DFT results

r2SCAN meta-GGA gives Mg₂GaGe (C2, no. 5) a volume per atom of 19.7 Å³/atom.
r²SCAN+U predicts that Cs₃Mo₂O₈ (C2/m, no. 12) has a volume per atom of 21.7 Å³/atom.
HSEsol gives TiMo₂Al₉ (Fmmm, no. 69) a volume per atom of 14.8 Å³/atom.
OFR2 gives HfIn₂Sn (I4̄m2, no. 119) a volume per atom of 21.9 Å³/atom.
r2SCAN meta-GGA gives LaAg3O6 (P21/m) a volume per atom of 13.7 Å³/atom.
PET-OMat-S (machine-learned potential) predicts that GaPTe₂ (R3̄m, no. 166) has a volume per atom of 24.7 Å³/atom.
GGA-PBEsol gives CrRu (Pmma) a volume per atom of 12.4 Å³/atom.
optB88-vdW gives MgAu2SnSSe3 (Cm) a volume per atom of 26.4 Å³/atom.
r2SCAN meta-GGA predicts that RbLiZnSe₂ (I4̄m2, no. 119) has a volume per atom of 24.4 Å³/atom.
r2SCAN meta-GGA gives Ni₅Si₃ (C2/c, no. 15) a volume per atom of 11.2 Å³/atom.
HSE06 hybrid DFT predicts that Mg2NiGa3 (Pmm2) has a volume per atom of 17.0 Å³/atom.
r²SCAN+rVV10 gives Tl₂C₂O₄ (P2₁/c, no. 14) a volume per atom of 15.2 Å³/atom. As measured, Tl2C2O4 (P21/c) has a volume of 15.88 Å³/atom (296 K, diffraction).
r2SCAN meta-GGA gives MnFe2Ge3 (Cmmm) a volume per atom of 14.7 Å³/atom.
PET-OMat-S (machine-learned potential) predicts that La₂VWN₄ (P4/mmm, no. 123) (m/n superlattice, m = 1, n = 1) has a volume per atom of 14.1 Å³/atom.
r2SCAN meta-GGA predicts that LaY₃Pt₃Ag (Pmm2, no. 25) has a volume per atom of 23.5 Å³/atom.
revPBE+D3 gives delta-Y₂S₃ a volume per atom of 22.9 Å³/atom. When it is measured, the volume is 23.57 Å³/atom (293 K, diffraction).
r2SCAN meta-GGA gives K2PdSi5S12 (P4/n) a volume per atom of 26.9 Å³/atom.
optPBE-vdW gives MoCo3Al2 (P4/mmm) a volume per atom of 12.1 Å³/atom.
r2SCAN meta-GGA gives Mg₆PtAu₁₂ (R3̄, no. 148) a volume per atom of 17.8 Å³/atom.
r²SCAN+U+rVV10 gives Mn₇SF₁₂ (P1, no. 1) a volume per atom of 13.7 Å³/atom.
r2SCAN meta-GGA predicts that zinc-blende GaAs has a volume per atom of 22.8 Å³/atom. In experiments on GaAs (F-43m), the volume is 22.59 Å³/atom (diffraction).
r²SCAN+U gives RbCuO₂ (Pmmm, no. 47) a volume per atom of 15.7 Å³/atom. Experiment gives RbCuO2 (Cmcm) a volume of 19.50 Å³/atom (diffraction).
r²SCAN+rVV10 predicts that Fr₂SiSe₄ (C2/m, no. 12) has a volume per atom of 36.3 Å³/atom.
MACE-MPA-0 (machine-learned potential) predicts that LaBrClI (Pm, no. 6) (m/n superlattice, m = 3, n = 3) has a volume per atom of 33.2 Å³/atom.